DFT results

Ti₄MnBi₂ [I4/mcm]; r2SCAN+DMFT at 600 K with a fixed double counting; magnetic ions' share of the states at the poorer edge of the gap by DMFT, taken as 0 if there is no gap or a wide band sets it: 0.00 %; electronic heat capacity coefficient by DMFT: 27.58 mJ/(mol K²) [experiment: Sommerfeld coefficient = 56.98 mJ/(mol K²) (above the magnetic order at 1.9 K, from 10 to 18 K, from the heat capacity, on a single crystal)]
ordered AlSb₀.₇₅As₀.₂₅ [P4̄3m]; r2SCAN+rVV10; volume at 300 K: 27.64 Å³/atom; density at 300 K: 4.12 g/cm³; static bulk modulus: 61 GPa; bulk modulus at 0 K: 60 GPa; bulk modulus at 300 K: 60 GPa; heat capacity at constant pressure at 300 K: 45.2 J/(mol K)
CrMn₃N [Pmn2₁]; r2SCAN; energy above hull: 92 meV/atom; cohesive energy: 3.85 eV/atom; states at Fermi level: 0.55 per eV per atom; unenhanced Sommerfeld coefficient: 6.50 mJ/(mol K²); density: 6.18 g/cm³
ordered In₀.₁₂₅Ga₀.₈₇₅As [F4̄3m]; r2SCAN; vibrational entropy (50 K): 7.4 J/(mol K); vibrational entropy (100 K): 22.4 J/(mol K); vibrational entropy (200 K): 48.2 J/(mol K); vibrational entropy (298 K): 66.2 J/(mol K); vibrational entropy (600 K): 99.8 J/(mol K); vibrational entropy (1000 K): 125.0 J/(mol K)
alpha-HfF₄; r2SCAN; isochoric heat capacity (50 K): 14.5 J/(mol K); isochoric heat capacity (100 K): 44.0 J/(mol K); isochoric heat capacity (200 K): 84.5 J/(mol K); isochoric heat capacity (298 K): 102.5 J/(mol K); isochoric heat capacity (600 K): 118.5 J/(mol K); isochoric heat capacity (1000 K): 122.5 J/(mol K) [experiment: HfF4 (C2/c): heat capacity = 100.4 J/(mol K) (298.15 K)]
La₃IrGa₃ [C2/m]; r2SCAN; energy above hull: 55 meV/atom; cohesive energy: 4.66 eV/atom; states at Fermi level: 0.79 per eV per atom; unenhanced Sommerfeld coefficient: 13.09 mJ/(mol K²); density: 7.71 g/cm³; formation energy with spin-orbit coupling: -0.741 eV/atom
Zr2IrRu3 [R-3m]; PBEsol+DMFT; electronic heat capacity coefficient γ: 24.720 mJ/(mol K²)
Mo₂N [I4₁/amd], +3.6% shear strain between [110] and [001]; PBEsol+DMFT; electronic heat capacity coefficient γ: 6.441 mJ/(mol K²)
HfCoSi [Pnma]; PBEsol+DMFT; electronic heat capacity coefficient γ: 5.919 mJ/(mol K²)
ScPdZnAl [F4̄3m]; r2SCAN; energy above hull: 30 meV/atom; cohesive energy: 3.99 eV/atom; states at Fermi level: 0.40 per eV per atom; unenhanced Sommerfeld coefficient: 3.76 mJ/(mol K²); density: 6.34 g/cm³
HfSe [P6̄m2]; PBEsol; mean linear thermal expansion coefficient at 300 K: 7.641 10⁻⁶/K; mean Grüneisen parameter at 300 K: 1.542; heat capacity at constant pressure at 300 K: 47.74 J/(mol K); entropy at 298.15 K: 65.48 J/(mol K)
Sr₃In₄Al₂ [C2/m]; r2SCAN; energy above hull: 43 meV/atom; cohesive energy: 2.93 eV/atom; states at Fermi level: 0.34 per eV per atom; unenhanced Sommerfeld coefficient: 7.11 mJ/(mol K²); density: 4.91 g/cm³